DFT results

According to PBEsol+DMFT, Zr4VC4 (I4/m) has a Sommerfeld coefficient γ of 21.150 mJ/(mol K²).
According to r2SCAN+rVV10, Sr3RhSb2 (Pnma, #62) has an E_hull of 54 meV/atom, a cohesive energy per atom of 3.88 eV/atom, a density of states at the Fermi level of 0.40 per eV per atom, a γ_bare of 5.64 mJ/(mol K²), a crystal density of 5.41 g cm⁻³ and a SOC-corrected formation energy of -1.003 eV/atom.
At the DFT-r2SCAN level, NaSr3TaO6 (R-3c, #167) shows a constant-volume heat capacity at 50 K of 44 J/(mol K), a constant-volume heat capacity at 100 K of 114 J/(mol K), a constant-volume heat capacity at 200 K of 194 J/(mol K), a constant-volume heat capacity at 298 K of 229 J/(mol K), a constant-volume heat capacity at 600 K of 261 J/(mol K) and a constant-volume heat capacity at 1000 K of 270 J/(mol K).
According to PBEsol+DMFT, MgCoPd2B (P4/mmm, #123) has a Sommerfeld coefficient γ of 7.150 mJ/(mol K²).
According to DFT-r2SCAN, Er3GaS6 (Cmc21) has a phonon contribution to the entropy (T = 50 K) of 33 J/(mol K), a phonon contribution to the entropy (T = 100 K) of 101 J/(mol K), a phonon contribution to the entropy (T = 200 K) of 223 J/(mol K), a phonon contribution to the entropy (T = 298 K) of 310 J/(mol K), a phonon contribution to the entropy (T = 600 K) of 476 J/(mol K) and a phonon contribution to the entropy (T = 1000 K) of 601 J/(mol K).
At the r2SCAN+rVV10 level, Si26C61N13 glass (mass density 2.732 g cm⁻³) (remark: a learned potential made the glass) shows a vibrational entropy at 300 K of 1.007 k_B per atom and a zero-point vibrational energy (ZPVE) of 131 meV/atom.
At the DFT-r2SCAN level, La2Ag (I4/mcm, #140) shows an E_hull of 33 meV/atom, a cohesive energy per atom of 3.73 eV/atom, a density of states at the Fermi level of 1.17 per eV per atom, a γ_bare of 8.28 mJ/(mol K²) and a crystal density of 6.95 g cm⁻³.
According to DFT-PBEsol, Be2TeO (Cm, #8) has an average electronic part of the relative permittivity of 5.543, a directionally averaged linear coefficient of thermal expansion (CTE) at room temperature of 5.320 10⁻⁶/K, a thermodynamic Grüneisen parameter γth at room temperature of 0.444, a Cp (300 K) of 71.76 J/(mol K), a S(298.15 K) of 80.20 J/(mol K) and an orientationally averaged refractive index in the long-wavelength limit of 2.354.
According to DFT-r2SCAN, SrIrInSn (R3m, #160) has an E_hull of 85 meV/atom, a cohesive energy per atom of 4.13 eV/atom, a density of states at the Fermi level of 0.46 per eV per atom, a γ_bare of 4.36 mJ/(mol K²), a crystal density of 8.16 g cm⁻³ and a SOC-corrected formation energy of -0.480 eV/atom.
At the DFT-r2SCAN level, ScMgPtZn (F-43m, #216) shows an E_hull of 32 meV/atom, a cohesive energy per atom of 3.98 eV/atom, a density of states at the Fermi level of 0.48 per eV per atom, a γ_bare of 4.48 mJ/(mol K²), a crystal density of 8.08 g cm⁻³ and a SOC-corrected formation energy of -0.747 eV/atom.
At the PET-OMAD-S (machine-learned potential) level, TaNiCuAl (F-43m) shows a softest optical mode frequency at q = 0 (negative if unstable) of 137.4 1/cm, a directionally averaged linear coefficient of thermal expansion (CTE) at room temperature of 11.50 10⁻⁶/K, a thermodynamic Grüneisen parameter γth at room temperature of 2.064, a Cp (300 K) of 95.36 J/(mol K) and a S(298.15 K) of 137.52 J/(mol K).
According to PBEsol+DMFT, Zr2PdAuGa2 (P-6m2, #187) ((1+1) SL) has a Sommerfeld coefficient γ of 8.274 mJ/(mol K²).
According to r2SCAN+rVV10, Ge36Te28Se36 glass (remark: a learned potential made the glass) has a vibrational entropy at 300 K of 5.11 k_B per atom and a zero-point vibrational energy (ZPVE) of 25.0 meV/atom.
At the DFT-r2SCAN level, Ca3Rh2Sb3 (Cmcm, #63) shows an E_hull of 33 meV/atom, a cohesive energy per atom of 4.05 eV/atom, a density of states at the Fermi level of 0.44 per eV per atom, a γ_bare of 8.40 mJ/(mol K²), a crystal density of 6.02 g cm⁻³ and a SOC-corrected formation energy of -0.948 eV/atom.
At the PBEsol+DMFT level, Gd6CoTe2 (P-62m) (-3% uniaxial strain along [0001]) shows a Sommerfeld coefficient γ of 20.304 mJ/(mol K²).
According to r2SCAN+rVV10, La4GeAs2S (P2/m, #10) has an E_hull of 20 meV/atom, a cohesive energy per atom of 5.56 eV/atom, a density of states at the Fermi level of 0.13 per eV per atom, a γ_bare of 2.40 mJ/(mol K²) and a crystal density of 5.85 g cm⁻³.
According to DFT-r2SCAN, Zn5Ga2Al2 (Imma, #74) has an E_hull of 111 meV/atom, a cohesive energy per atom of 2.14 eV/atom, a density of states at the Fermi level of 0.31 per eV per atom, a γ_bare of 6.57 mJ/(mol K²) and a crystal density of 5.92 g cm⁻³.
At the DFT-r2SCAN level, YAsSe (Pnma, #62) shows an E_hull of 0.0 meV/atom, a cohesive energy per atom of 4.83 eV/atom, a density of states at the Fermi level of 0.005 per eV per atom, a γ_bare of 0.033 mJ/(mol K²) and a crystal density of 5.98 g cm⁻³.
According to DFT-r2SCAN, AgScS2 (P3m1, #156) (remark: doubtful: the result may have an error that comes from the set-up or the analysis) has a Cp (300 K) of 93.48 J/(mol K).
At the PBEsol+DMFT level, NiSiP2 (P-4m2, #115) (+0.5% (001) biaxial strain) shows a Sommerfeld coefficient γ of 5.032 mJ/(mol K²).
At the PET-OMAD-S (machine-learned potential) level, thortveitite-type yttrium pyrosilicate (Y2Si2O7) shows a directionally averaged linear coefficient of thermal expansion (CTE) at room temperature of 1.431 10⁻⁶/K, a thermodynamic Grüneisen parameter γth at room temperature of 0.263, a Cp (300 K) of 191.6 J/(mol K) and a S(298.15 K) of 188.1 J/(mol K). When Y2Si2O7 (C2/m) is measured, the linear thermal expansion coefficient is 4 10⁻⁶/K (powder, 293.15 to 1473.15 K, high-temperature X-ray diffraction).
According to DFT-r2SCAN, Fe2Rh (Cmcm) has an E_hull of 9 meV/atom, a cohesive energy per atom of 5.11 eV/atom, a density of states at the Fermi level of 0.39 per eV per atom, a γ_bare of 2.73 mJ/(mol K²) and a crystal density of 9.22 g cm⁻³.
At the DFT-r2SCAN level, Ti3MoGa4 (Pmn2_1, #31) shows an E_hull of 66 meV/atom, a cohesive energy per atom of 4.29 eV/atom, a density of states at the Fermi level of 0.55 per eV per atom, a γ_bare of 10.40 mJ/(mol K²) and a crystal density of 7.01 g cm⁻³.
At the r2SCAN+rVV10 level, Ba2CaLaTe4 (P2/m) shows an E_hull of 32 meV/atom, a cohesive energy per atom of 4.58 eV/atom, a density of states at the Fermi level of 0.30 per eV per atom, a γ_bare of 5.68 mJ/(mol K²), a crystal density of 5.35 g cm⁻³ and a SOC-corrected formation energy of -1.960 eV/atom.
At the PBEsol+DMFT level, LiZrCoPb (P4_222, #93) shows a Sommerfeld coefficient γ of 14.252 mJ/(mol K²).
According to DFT-r2SCAN, Sr2Ag4Zn (P2_1/m, #11) has an E_hull of 43 meV/atom, a cohesive energy per atom of 2.59 eV/atom, a density of states at the Fermi level of 0.39 per eV per atom, a γ_bare of 6.51 mJ/(mol K²) and a crystal density of 6.53 g cm⁻³.
According to DFT-r2SCAN, BaZnAl3 (I4mm, #107) has an E_hull of 0.0 meV/atom, a cohesive energy per atom of 3.15 eV/atom, a density of states at the Fermi level of 0.34 per eV per atom, a γ_bare of 4.00 mJ/(mol K²) and a crystal density of 4.15 g cm⁻³.
According to PBEsol+DMFT, Cr12IrRh3 (Fm-3, #202) has a Sommerfeld coefficient γ of 93.62 mJ/(mol K²).
At the DFT-PBEsol level, MgAl2Se4 (P-42m, #111) shows a softest optical mode frequency at q = 0 (negative if unstable) of 83.26 1/cm, an average electronic part of the relative permittivity of 5.710, a directionally averaged linear coefficient of thermal expansion (CTE) at room temperature of 6.472 10⁻⁶/K, a thermodynamic Grüneisen parameter γth at room temperature of 0.517, a Cp (300 K) of 158.97 J/(mol K) and a S(298.15 K) of 226.66 J/(mol K).
At the PBEsol+DMFT level, Ta2NiSi2 (C2/m, #12) shows a Sommerfeld coefficient γ of 2.420 mJ/(mol K²).
According to DFT-PBEsol, PdSO4 (C2/c) has a softest optical mode frequency at q = 0 (negative if unstable) of 101.0 1/cm, a directionally averaged linear coefficient of thermal expansion (CTE) at room temperature of 4.652 10⁻⁶/K, a thermodynamic Grüneisen parameter γth at room temperature of 0.172, a Cp (300 K) of 98.52 J/(mol K) and a S(298.15 K) of 106.26 J/(mol K).
At the DFT-r2SCAN level, Mg2CuAl (P63/mmc) shows an E_hull of 77 meV/atom, a cohesive energy per atom of 2.81 eV/atom, a density of states at the Fermi level of 0.27 per eV per atom, a γ_bare of 2.52 mJ/(mol K²) and a crystal density of 3.33 g cm⁻³.